Calculated properties

C$_{10}$H$_{26}$IKN$_{2}$O$_{6}$ (space group P$\bar{1}$), holes
functional: r²SCAN with spin–orbit coupling
remark: The holes are so heavy that they may hop rather than move in bands, which the calculation assumes
thermoelectric power (TEP) at 300 K with doping of 1e+18 per cubic centimetre: 731 uV/K
thermoelectric power (TEP) at 300 K with doping of 1e+19 per cubic centimetre: 532 uV/K
thermoelectric power (TEP) at 300 K with doping of 1e+20 per cubic centimetre: 334 uV/K
thermoelectric power (TEP) at 300 K with doping of 1e+21 per cubic centimetre: 140 uV/K

YH3 (space group Fm-3m)
functional: r2SCAN
mean Bader effective charge Q$_{B}$ of Y: 1.94 e
mean Bader effective charge Q$_{B}$ of H: -0.65 e

CuSn$_{2}$ (space group I4/mcm)
functional: r2SCAN
resistivity–mean free path product along the worst axis: 10.3 ×10⁻¹⁶ Ω m²

K$_{4}$Nb$_{3}$O$_{12}$U (space group Im$\bar{3}$m)
functional: HSE06
computed E$_{gap}$: 2.7 eV

orthorhombic Zn$_{2}$SnO$_{4}$(001) [spinel (100)]/tetragonal CdSnAs$_{2}$(100) heterojunction, fit 2
functional: r²SCAN+rVV10 with HSE06 band edges
barrier height for holes going from the film to the substrate: -2.48 eV
barrier height for electrons going from the substrate to the film: 0.143 eV

BNi$_{3}$YZn(11$\bar{2}$2) surface (space group P6/mmm), NM calculation
functional: r2SCAN
surface energy per unit area: 1.9 J m-2

NH4PbCl3 (space group R3)
functional: r2SCAN
energy above the hull (EAH): 24 meV per atom
cohesive energy E$_{c}$: 3.20 eV/atom
mass density: 3.13 g/cm^3
SOC-corrected formation energy: -0.850 eV/atom

Ti<sub>2</sub>FeCoLa<sub>4</sub>Ge<sub>2</sub>N<sub>6</sub> (space group P-4m2, #115)
functional: PBEsol
magnetization M: 0.0 μ_B/atom

Al$_{2}$NiPt (space group P4/mmm)
functional: HSE06
remark: doubtful: it includes the strain energy of another functional's geometry
ΔE relative to Fm$\bar{3}$m: 26.76 meV per atom

gamma-MnO(OH) (space group P21/c)
functional: r²SCAN+U
shear modulus: 70.5 GPa
E-modulus: 174 GPa
Poisson's ratio (μ): 0.23
mass density: 4.28 g/cm^3
inverse volume compressibility: 104 GPa
universal anisotropy: 0.50
experiment: density = 4.335 g/cm³ (manganite, specific gravity), bulk modulus = 91 GPa (powder, high-pressure X-ray diffraction to 10.1 GPa)

marcasite-type OsTe$_{2}$, Os-site vacancy, under the most favorable growth conditions for the defect
functional: r²SCAN with HSE06 band edges
remark: further charges may be stable
formation energy at the VBM for charge state +3: 1.54 eV
formation energy at the VBM for charge state +1: 1.16 eV
formation energy at the VBM for charge state 0: 1.14 eV
formation energy at the VBM for charge state -1: 1.63 eV
formation energy at the VBM for charge state -2: 2.32 eV

Zr3ZnS (space group Cmcm)
functional: r2SCAN
resistivity–mean free path product along the worst axis: 25.6 ×10⁻¹⁶ Ω m²